In the gas phase, Cf has an ionization potential of 6.28 eV as a free atom.

In the gas phase, Es has an ionization potential of 6.37 eV as a free atom.

The measured ionization potential of No is 6.63 eV.

What is the ionization potential of Lr? It is 4.96 eV.